DFT results

With rev-vdW-DF2, we obtain for Sb2TeSe2 (space group Cm) a ΔEf of -0.20 eV atom⁻¹.
Calculations on kappa-aluminum oxide (ε_biax = -1.2% in the (010) plane) with GGA-PBE yield an electron effective mass m* of 0.37 m0.
Calculations on trigonal ordered Sc0.5Ga0.5N (space group P3m1, no. 156) (ε_biax = +1% in the (0001) plane) with GGA-PBEsol yield a V/N of 12.8 A^3/atom.
With GGA-PBEsol, we obtain for tetragonal lithium gallium sulfide (space group I-42d, no. 122) a ΔEf of -1.04 eV atom⁻¹.
Calculations on Ge2O3Te (space group Ima2) with r2SCAN meta-GGA yield a V/N of 22.3 A^3/atom.
With HSE06 hybrid DFT, we obtain for La2SeS2 (space group Pnma) a V/N of 26.3 A^3/atom.
With r2SCAN+rVV10, we obtain for RbK2Au3Sb2 (space group R-3m) a negative of the reaction energy for O2 uptake of 5.40 eV per molecule and an O2 mass uptake (step 1) of 4.0 %.
Calculations on monoclinic MgZn5O6 (space group Cm, no. 8) (ε_biax = -0.8% in the (001) plane) with GGA-PBE yield a calculated Eg^dir of 1.071 eV.
Calculations on tetragonal thallium gallium diselenide (space group I4/mcm, no. 140) with GGA-PBEsol yield a minimum optical phonon frequency ω_min at the Γ point (imaginary modes negative) of 18.97 cm⁻¹.
With GGA-PBE, we obtain for Y2MgNi2 (space group Cmmm) a charge-current spin polarization Pj (majority spin positive) of 0.0 %.
With r2SCAN+rVV10, we obtain for rhombohedral LaBiOSe2 (space group R-3m, no. 166) a crystallographic density Dx of 6.97 g/cm³, an energy relative to competing phases of 19 meV/atom and an E_coh per atom of 4.93 eV atom⁻¹.
With HSE06 hybrid DFT, we obtain for hexagonal CeOBr (space group P63/mmc, no. 194) a calculated band gap of 3.01 eV.
With MACE-MPA-0 (machine-learned potential), we obtain for c-boron nitride (biaxially strained by +1% in the (001) plane, cell otherwise fixed) a strain energy of 3.356 meV/atom and an average in-plane stress (σxx + σyy)/2 (tensile > 0) of 9.069 GPa.
With PET-OMAD-S (machine-learned potential), we obtain for monoclinic silicon dioxide (space group Cc, no. 9) (9 GPa) a V/N of 11.8 A^3/atom. In experiments on SiO2 (Cc) at ambient pressure, the volume is 14.74 Å³/atom (diffraction).
Calculations on hexagonal Au3TlBi2 (space group P-6m2, no. 187) with r2SCAN meta-GGA yield a ΔEf of 0.00 eV atom⁻¹.
With HSE06 hybrid DFT, we obtain for rhombohedral TlZn2(BO3)Br2 (space group R3, no. 146) a calculated lowest direct bandgap of 5.11 eV.
With GGA-PBEsol, we obtain for tetragonal ordered Hf0.5Ti0.5B (space group P4/mmm, no. 123) (cell parameters taken from HfTiC2) a density of states within about 0.2 eV of the Fermi energy of 0.501 states/eV per atom, an average electron speed at the Fermi level of 6.689 10⁵ m/s, a Drude ħω_p (rms average over x, y and z) of 7.439 eV, a basal-plane Drude plasma energy ħω_p of 7.399 eV, a c-axis Drude plasma frequency of 7.520 eV and a mean ρ0 × λ over crystal directions of 6.194 10⁻¹⁶ Ω m².
With r2SCAN+rVV10, we obtain for KHgSbSe3 (space group P213) a ground-state exciton binding energy including lattice screening of 0.1689 eV, a lowest-exciton radius r_exc including lattice polarization of 6.7 angstrom, a phonon energy at which the cumulative ionic screening reaches 90% of its total of 28 meV, a relative decrease in lowest-exciton binding energy from ionic screening of 26 % and a ratio of direct exciton binding energy to highest polar phonon energy of 6.13.
With HSE06 hybrid DFT, we obtain for cubic sodium perchlorate (space group P-43m, no. 215) a calculated band gap of 7.22 eV.
Calculations on M'-type lutetium tantalate with r2SCAN meta-GGA yield a crystallographic density Dx of 9.77 g/cm³, an energy relative to competing phases of -64 meV/atom and an E_coh per atom of 7.47 eV atom⁻¹. Experimentally, LuTaO4 (phase not stated) has a density of 9.75 g/cm³.
Calculations on rhombohedral Ag3TeO3 (space group R-3, no. 148) with r2SCAN meta-GGA yield a crystallographic density Dx of 4.77 g/cm³, an energy relative to competing phases of 93 meV/atom and an E_coh per atom of 3.25 eV atom⁻¹.
With derived from perturbation theory for the dielectric response (r2SCAN), we obtain for tetragonal Cs2PbHgI6 (space group I4/m, no. 87) a largest principal refractive index of 2.42 and an average Born effective charge of Pb of 4.01 e.
With GW (G0W0 from PBEsol), we obtain for zinc-blende magnesium sulphide a calculated band gap of 5.07 eV.
With PBE+U, we obtain for 4H-zinc sulphide ((0001) biaxial strain, ε∥ = +0.5%) a calculated maximum bandgap in the neighbourhood of the Fermi energy of 2.742 eV and a calculated ε(lowest unoccupied) − ε(highest occupied) of 2.742 eV. Experimentally, unstrained ZnS (4H, P63mc) has a band gap of 3.85 eV.
With r2SCAN+U, we obtain for tetragonal manganese(II) orthosilicate (space group I-42d, no. 122) a crystallographic density Dx of 3.88 g/cm³. In the lab, Mn2SiO4 (tephroite, Pnma) shows a density of 4.2 g/cm³.
Calculations on tetragonal CsAu2As (space group P4/nmm, no. 129) with r2SCAN+rVV10 yield a crystallographic density Dx of 8.40 g/cm³ and an E_coh per atom of 3.27 eV atom⁻¹.
With r2SCAN meta-GGA, we obtain for tetragonal Fe2Ir (space group I4/mmm, no. 139) a ΔEf of -0.17 eV atom⁻¹.
Calculations on orthorhombic K2NaTlP2 (space group Ibam, no. 72) with r2SCAN+rVV10 yield a ΔEf of -0.41 eV atom⁻¹.
With optB86b-vdW, we obtain for Li3MgCd2Sb3 (space group Imm2) a crystallographic density Dx of 4.77 g/cm³.
Calculations on cubic ordered Hf0.75Zr0.25C (space group Pm-3m, no. 221) with PET-OMAD-S (machine-learned potential) yield a transverse wave speed cT in a polycrystalline solid of 3.674 km/s and a Debye temperature from elastic wave velocities of 523.4 K.
With r2SCAN+rVV10, we obtain for monoclinic BaBeCl4 (space group C2/m, no. 12) a crystallographic density Dx of 3.06 g/cm³ and an E_coh per atom of 4.27 eV atom⁻¹.
Calculations on hexagonal CsZnBi (space group P63/mmc, no. 194) with r2SCAN+rVV10 yield a shear modulus G of 15.5 GPa and a Young's modulus of elasticity of 38.2 GPa.